Simulation summary

At the DFT (r2SCAN) level, 4H-Ag [P63/mmc] (-2% uniaxial strain along [0001]) shows an average volume per atom of 17.2 A^3/atom. When unstrained Ag (P63/mmc) is measured, the volume is 18.04 Å³/atom (diffraction).

According to r2SCAN+rVV10, Cu2HgZn2 [I4/mmm] has an average volume per atom of 14.0 A^3/atom.

At the DFT (r2SCAN) level, tetragonal O6 Pt1 Te1 Zn1 [P4₂nm] shows an average volume per atom of 11.0 A^3/atom.

According to r2SCAN+rVV10, monoclinic Cl9 Rb2 Ta3 [C2/m] has an average volume per atom of 26.0 A^3/atom.

At the PET-MAD-S 1.6 (machine-learned potential) level, trigonal Mg1 Pb1 S2 [P3m1] shows an average volume per atom of 28.3 A^3/atom.

At the PET-OMat-S (machine-learned potential) level, GeSnC2 [P3m1] shows an average volume per atom of 14.8 A^3/atom.

At the DFT (r2SCAN) level, tetragonal La2 O6 Sr3 [I4/mmm] shows an average volume per atom of 19.3 A^3/atom.

At the DFT (r2SCAN) level, monoclinic Al2 Pd1 Pt1 [P2₁] shows an average volume per atom of 14.4 A^3/atom.

At the DFT (r2SCAN) level, tetragonal Ag2 Ca1 Mg9 [I4₁/amd] shows an average volume per atom of 22.9 A^3/atom.

At the AM05 level, tetragonal Ti2 V1 W3 [P4/mmm] shows an average volume per atom of 15.0 A^3/atom.

At the r2SCAN+rVV10 level, hexagonal ordered Rb₀.₅K₀.₅Te [P6̄2m] shows an average volume per atom of 44.4 A^3/atom.

According to PET-OMat-S (machine-learned potential), trigonal Al4 Au1 Ni1 [P3m1] has an average volume per atom of 15.4 A^3/atom.

According to DFT-LDA, tetragonal B2 Fe2 Li1 [I4/mmm] has an average volume per atom of 9.0 A^3/atom.

At the DFT (PBEsol) level, orthorhombic ordered Mg₀.₂₅Zn₀.₇₅S₀.₇₅Se₀.₂₅ [Amm2] (-2% biaxial strain parallel to (001)) shows an average volume per atom of 20.5 A^3/atom.

At the MACE-MPA-0 (machine-learned potential) level, rhombohedral perovskite LaCuO₃ (-0.5% biaxial strain parallel to (0001)) shows an average volume per atom of 11.8 A^3/atom. Experimentally, unstrained LaCuO3 (R-3c) has a volume of 11.54 Å³/atom (diffraction).

According to r2SCAN+U, tetragonal Am2 O4 Ti1 [I4/mmm] has an average volume per atom of 13.5 A^3/atom.

According to DFT (PBEsol), A15 V₃Au (-0.8% biaxial strain parallel to (110)) has an average volume per atom of 13.8 A^3/atom. Measurements on unstrained V3Au (Pm-3m) find a volume of 15.57 Å³/atom (diffraction).

At the hybrid DFT (HSE06) level, rhombohedral Bi1 Mg1 S8 Sc3 Zn1 [R3m] shows an average volume per atom of 22.2 A^3/atom.

According to r2SCAN+rVV10, monoclinic CaBr₂·2H₂O [C2/m] has an average volume per atom of 16.4 A^3/atom.

At the DFT (r2SCAN) level, monoclinic Ga4 Mg7 Sr3 [C2/m] shows an average volume per atom of 25.1 A^3/atom.

According to r2SCAN+rVV10, monoclinic C₇H₄O₃Pb [P2₁/c] has an average volume per atom of 11.1 A^3/atom.

At the r2SCAN+rVV10 level, trigonal F2 O6 Pt1 S2 [P3̄] shows an average volume per atom of 13.4 A^3/atom.

According to BEEF-vdW, tetragonal Al3 Ru2 [I4/mmm] (pressurized to 7.5 GPa) has an average volume per atom of 13.3 A^3/atom.

According to DFT (r2SCAN), orthorhombic Mn1 Ni2 Pt3 [Pmmm] has an average volume per atom of 13.6 A^3/atom.